CH3N3O2Se (P-1, No. 2) (P = 4 GPa) was studied in PET-OMat-S+D3(BJ) (machine-learned potential), where its volume equals 10.1 Å³ per atom.
Within r2SCAN meta-GGA, CrNi2Ir intermetallic (Pnma, No. 62) is found to have a volume of 12.0 Å³ per atom.
Within r2SCAN+rVV10, Zn2BeIn4Te9 (zinc beryllium indium telluride) (C2, No. 5) is found to have a volume of 32.2 Å³ per atom.
Ba3Pd7Ga2 intermetallic (R-3m, No. 166) was studied in r2SCAN meta-GGA, where its volume equals 20.6 Å³ per atom.
Within DFT-LDA, AlB2-type zirconium diboride is found to have a volume of 9.9 Å³ per atom. Measurements on ZrB2 (P6/mmm) find a volume of 10.18 Å³/atom (diffraction).
Within r2SCAN meta-GGA, Pb2TaO4 (I4/mmm) (at 2 GPa) is found to have a volume of 15.0 Å³ per atom.
Al4P2AsSb (Pmm2) was studied in DFT (PBEsol), where its volume equals 23.0 Å³ per atom.
Within r2SCAN+D3(BJ), Ta2Te3 (tantalum telluride) (C2/m, No. 12) ((001)-plane biaxial strain: -0.5%) is found to have a volume of 26.1 Å³ per atom. When unstrained Ta2Te3 (C2/m) is measured, the volume is 25.83 Å³/atom (diffraction).
Within r2SCAN meta-GGA, dinickel germanide (P4/nmm, No. 129) is found to have a volume of 12.1 Å³ per atom.
SiC (P-3m1) was studied in DFT (PBEsol), where its volume equals 10.7 Å³ per atom. As measured, SiC (R3m) has a volume of 10.36 Å³/atom (diffraction).
NbVO5 (P4/nmm) was studied in r2SCAN meta-GGA, where its volume equals 13.3 Å³ per atom.
Within r2SCAN+rVV10, C12H24N2O2 (P21/c, No. 14) is found to have a volume of 7.3 Å³ per atom.